{"formula": "KFeCl3 (Pnma, Z = 4, diffraction)", "source": "lab-measured", "unit cell volume": "474.2 Å³, or 23.71 Å³ per atom"}
{"formula": "Ba2CaMoO6 (tetragonal tilted double perovskite (a0a0c-), I4/m, Z = 2, 10 K, TOF neutron powder diffraction)", "source": "lab-measured", "unit cell volume": "292.3 Å³, or 14.61 Å³ per atom"}
{"formula": "LiMn2O4 (Fd-3m, Z = 8, diffraction)", "source": "lab-measured", "unit cell volume": "561.2 Å³, or 10.02 Å³ per atom"}
{"formula": "BaTiO3 (Pm-3m, Z = 1, diffraction)", "source": "lab-measured", "unit cell volume": "68.04 Å³, or 13.61 Å³ per atom"}
{"formula": "HgBa2CuO4 (Hg-1201, P4/mmm, 8 atoms per cell)", "source": "lab-measured", "unit cell volume": "143.7 Å³, or 17.96 Å³ per atom"}
{"formula": "CrH6C6S2N4 (P212121, Z = 4, 295 K, diffraction)", "source": "lab-measured", "unit cell volume": "1057 Å³, or 13.91 Å³ per atom"}
{"formula": "TbFe4P12 (filled skutterudite, Im-3, 34 atoms per cell)", "source": "lab-measured", "unit cell volume": "473.2 Å³, or 13.92 Å³ per atom"}
{"formula": "UPt2 (Cmcm, Z = 4, diffraction)", "source": "lab-measured", "unit cell volume": "223.3 Å³, or 18.61 Å³ per atom"}
{"formula": "PtSn (NiAs type, P63/mmc, 4 atoms per cell, 298 K)", "source": "lab-measured", "unit cell volume": "79.29 Å³, or 19.82 Å³ per atom"}
{"formula": "Ag2ZnSnS4 (pirquitasite, stannite type, I-42m, Z = 2)", "source": "lab-measured", "unit cell volume": "362.5 Å³, or 22.66 Å³ per atom"}
{"formula": "BaLiH3 (cubic inverse perovskite, Pm-3m, Z = 1, powder, diffraction)", "source": "lab-measured", "unit cell volume": "65.11 Å³, or 13.02 Å³ per atom"}
{"formula": "H5C4NO2 (Pbca, Z = 8, 135 K, diffraction)", "source": "lab-measured", "unit cell volume": "904 Å³, or 9.42 Å³ per atom"}